First-principles data

According to DFT-PBEsol, ordered Ga0.4Al0.6P0.4As0.6 (Imm2) has a longitudinal sound velocity vl (polycrystalline) of 5.915 km/s, a polycrystalline shear wave velocity of 3.361 km/s and a Debye temperature (elastic) of 398.3 K. At the DFT-r2SCAN level, Li6MgPb2 (P3m1) shows an E_f of -0.36 eV/atom. According to PBE+U, orthorhombic sodium chromate has a magnetic moment per atom of 0.00 μB/atom. According to DFT-r2SCAN, Cr4Se3S3 (R3) has a magnetic moment per atom of 0.00 μB/atom. At the PET-OMat-S (machine-learned potential) level, zinc-blende ZnS (F-43m) shows an orientation-averaged phonon thermal conductivity at 300 K of 34.98 W m-1 K-1 and an average lattice thermal conductivity of the isotopically pure crystal at 300 K of 39.12 W m-1 K-1. Measurements on it find a thermal conductivity of 26.6 W/(m K) (sphalerite, single crystal, 273 K). At the DFT-r2SCAN level, Ra2AgO3 (P-1) shows a ρ of 8.33 g/cm^3, a formation energy ΔEcp relative to the most competing phases of 125 meV per atom and an atomisation energy per atom of 4.17 eV/atom. At the DFT-r2SCAN level, AgP2SbSe6 (P21) shows a static dielectric constant ε0 of 16.4. According to DFT-PBEsol, ScAuGa (P63mc) has a DOS within ~0.2 eV of EF of 0.558 states/eV per atom, a G_VRH of 47.78 GPa, a polycrystalline Young's modulus (Hill) of 124.7 GPa, an elastic constant C11 of 221.6 GPa, an elastic constant C12 of 111.2 GPa and an elastic constant C13 of 72.70 GPa. According to DFT-r2SCAN, hafnium dodecaboride (HfB12) (Fm-3m) has a ρ of 5.11 g/cm^3, a formation energy ΔEcp relative to the most competing phases of 52 meV per atom, an atomisation energy per atom of 6.40 eV/atom and a DOS at EF of 0.10 per eV per atom. At the DFT-HSE06 level, enargite AsCu3S4 shows a computed bandgap of 0.94 eV. Measurements on AsCu3S4 (Pmn21) find a band gap of 1.24 eV. At the DFT-r2SCAN level, CaNiO3 (R-3) shows a clamped-ion dielectric permittivity ε(∞) of 6.87, a frequency of the lowest-lying optic mode at the zone centre of 195 1/cm and a top of the phonon spectrum at Γ with the LO–TO correction applied of 682 1/cm. At the r2SCAN+rVV10 level, Mg9Se8Br2 (R-3m) shows a cell volume per atom of 21.3 Å3/atom. According to SevenNet-l3i5 (machine-learned potential), antifluorite Na2Se (Fm-3m) has a softest optical mode frequency at q = 0 (negative if unstable) of 146.5 1/cm. According to r2SCAN+D4, α-tellurium monoiodide (P-1) has a ρ of 5.29 g/cm^3 and a formation energy ΔEcp relative to the most competing phases of 8 meV per atom. As measured, it has a density of 5.49 g/cm³ (α, single crystal, X-ray density, X-ray diffraction). At the r2SCAN+U level, Cu2F10Mn3 (P-1) shows a highest magnetic moment on any atom of 4.18 Bohr magnetons and a saturation magnetization of 0.83 T. According to AMSET (r2SCAN's bands fitted to HSE06's, with spin-orbit coupling), GaHKSb (P3m1) (temperature: 600, bands: hse06, carriers: electrons, doping: 19) has a fraction of electron scattering due to polar phonons in the pure crystal at 600 K of 90 %, an intrinsic electron–polar-phonon scattering rate at 600 K of 55.2 per ps and an AMSET thermopower at n = 10¹⁹ cm⁻³ and T = 600 K of -147 uV/K.